DFT results

compound & symmetry & case & method & remark & result & observed \\
\hline
tetragonal MgZr4Au5 & No. 123 & - & DFT-r2SCAN & - & field gradient Vzz (Mg) 0.34 ×10²¹ V/m²; field gradient's asymmetry (Mg) 0.00; quadrupole coupling size (Mg) 1.64 MHz; highest NQR line (Mg) 0.492 MHz & - \\
triclinic C4H2O3Cl2 & No. 2 & - & DFT-HSE06 & - & calculated band gap 4.7 eV & - \\
trigonal Ti2Si3C5 & No. 156 & - & SCAN & doubtful: it includes the strain energy of another functional's geometry & energy of formation -0.2 eV/atom & - \\
monoclinic Cs2SiTe2Se & No. 12 & - & r2SCAN with spin–orbit coupling & - & valence spin splitting 0.00 meV; valence spin splitting coefficient α 0.00 eV Å; conduction spin splitting 0.00 meV; conduction spin splitting coefficient α 0.00 eV Å & - \\
orthorhombic RbUReO6 & No. 44 & - & r2SCAN+U & - & electron density of states mass 2.3 m_e; effective density of conduction states at 300 K 9e+19 per cm³; distance to the next conduction band of its spin 0.02 eV; hole mass 0.94 m_e; hole density of states mass 3.2 m_e; effective density of valence states at 300 K 1.5e+20 per cm³ & - \\
OsB2 on a 3C-SiC(110) substrate & - & - & DFT-r2SCAN & - & interface energy 2.46 J/m² & - \\
Hg0.3125Cd0.6875S0.125Te0.875/Hg0.1875Cd0.25Mg0.5625Se0.375Te0.625 heterostructure (substrate: CdTe(001)) & - & - & HSE06 with spin–orbit coupling & - & electron barrier from the first layer into the second 0.549 eV; hole barrier from the first layer into the second 0.415 eV; calculated first layer's gap 0.569 eV; calculated second layer's gap 1.533 eV & - \\
monoclinic Ba3Ac2UAs6 & No. 12 & - & r2SCAN+rVV10 & - & hole mass (at 11° from a) 1.1 m_e; hole mass (along b) 2.1 m_e; hole mass (at 11° from the normal to the ab plane) 2.1 m_e & - \\
orthorhombic Si6SnC2Ge3 & No. 42 & - & MACE-MPA-0 (machine-learned potential) & - & shear modulus (Hill average) 21.21 GPa; Young's modulus (Hill average) 57.60 GPa; highest zone-centre vibration of the computed cell 521.3 cm⁻¹; energy of mixing from Si2CGe and Si2SnGe in the Fmm2 structure 12.73 meV/atom; Poisson's ratio (Hill average) 0.358; longitudinal speed of sound in a polycrystal 4.918 km/s & - \\
monoclinic Mg3RhGa4 & No. 12 & - & DFT-r2SCAN & - & energy of formation -0.3 eV/atom & - \\
orthorhombic Rb2AgAlSb2 & No. 72 & - & r2SCAN+rVV10 & - & mean electron mass 0.25 m_e & - \\
cubic Sr4Ir6O19 & No. 197 & element: O & DFT-r2SCAN & - & mean screening shift of O 1s -0.06 eV & - \\
Li5CrI8 & Cmmm & - & DFT-HSE06 & - & sizes of the largest moments within atomic spheres (Cr) 3.21 μB & - \\
trigonal MgGeSe2 & No. 164 & - & DFT (LDA) & - & volume 21 Å³/atom & - \\
tetragonal Al4SnSiTe2 & No. 82 & - & rSCAN & doubtful: it includes the strain energy of another functional's geometry & energy of formation -0.2 eV/atom & - \\
BiCrTaO6 & Cmm2 & - & r2SCAN+U & - & energy above hull 124 meV/atom; density 8.15 g/cm³; formation energy with spin-orbit coupling -2.194 eV/atom & - \\
monoclinic Pd3AuSb & No. 15 & - & DFT-r2SCAN & - & states at Fermi level with spin-orbit coupling 0.47 per eV per atom & - \\
Sr5As2OS & P4/mmm & (101) surface, ending in half a plane of Sr2O over Sr & r2SCAN+rVV10 & - & mean surface energy 0.85 J/m²; mean tensile surface stress averaged over directions -0.1 N/m & - \\
monoclinic Na2TbDyTe4 & No. 10 & - & r2SCAN+rVV10 & - & energy of formation -1.6 eV/atom & - \\
monoclinic Cu2ZrTeSeS & No. 12 & - & DFT-r2SCAN & - & energy of formation -0.8 eV/atom & - \\
tetragonal MgBeGeO4 & No. 82 & - & DFT-r2SCAN & - & calculated least direct gap 4.86 eV & - \\
hexagonal CoCrN2 & No. 186 & - & DFT-r2SCAN & - & energy of formation -0.1 eV/atom & - \\
tetragonal TaCrIr6 & No. 123 & - & SevenNet-l3i5 (machine-learned potential) & - & lowest optical phonon at the zone centre (negative if imaginary) 77.25 cm⁻¹ & - \\
a-Co0.65Ta0.16P0.19 & - & - & DFT-r2SCAN & a learned potential made the glass & density 10.3 g/cm³ & - \\
rhombohedral SrHf4S8 & No. 166 & - & DFT-r2SCAN & - & electrons per atom (filled shells, Hf 5d) 2.8; electrons per atom (filled shells, S 3p) 4.7; band centre from the Fermi level (filled shells, S 3p) -4.34 eV & - \\
NdAl3(BO3)4 & R32 & at 600 K & DFT-r2SCAN & - & lattice thermal conductivity 5.1 W/(m K); isotopically pure lattice thermal conductivity 5.1 W/(m K); lattice thermal conductivity in 100 nm grains 4.5 W/(m K); lattice thermal diffusivity 1.4 mm²/s; isochoric heat capacity 3.73 MJ/(m³ K); heat capacity weighted anharmonic linewidth percent of frequency 2.4 & - \\
tetragonal Si3Ge(210) [diamond structure (310)]/hexagonal BeO(10-10) & - & - & r2SCAN+rVV10 & - & work of separation 0.862 J/m²; shortest distance across 1.81 Å; interface dipole 0.498 eV & - \\
Mo2N & P63/mmc & no spin & DFT-r2SCAN & - & energy of formation -0.3 eV/atom & Mo2N (I41/amd): formation enthalpy = -69.61 kJ/mol (powder, 298 K, combustion calorimetry) \\
hexagonal GdZn3N3 & No. 194 & - & DFT-r2SCAN & - & electron mass (in the ab plane) 0.16 m_e; electron mass (along c) 0.20 m_e & - \\
LiNbO3-type NiPbO3 & - & - & PBEsol+DMFT & - & largest lasting moment of a d shell in the paramagnet 0.774 μB; largest instantaneous moment of a d shell 1.469 μB; mass enhancement of the quasiparticles 2.242 & - \\
PbHfO3/BaxPb1−xSnO3 (x = 0.5) heterostructure (substrate: Ba0.5Pb0.5SnO3(001)) & - & - & a dielectric-dependent hybrid with spin–orbit coupling & - & hole barrier from the first layer into the second 0.858 eV; calculated first layer's gap 3.560 eV; calculated second layer's gap 3.025 eV & - \\
CsPuNbO6 & Imma & - & r2SCAN shifted to the HSE06 gap & - & calculated onset above band gap 0.18 eV; onset of direct absorption at 10 per μm 3.25 eV; direct absorption at 589 nm 0.00 per μm; efficiency of an ideal solar cell 0.5 μm thick by direct absorption 15.3 % & - \\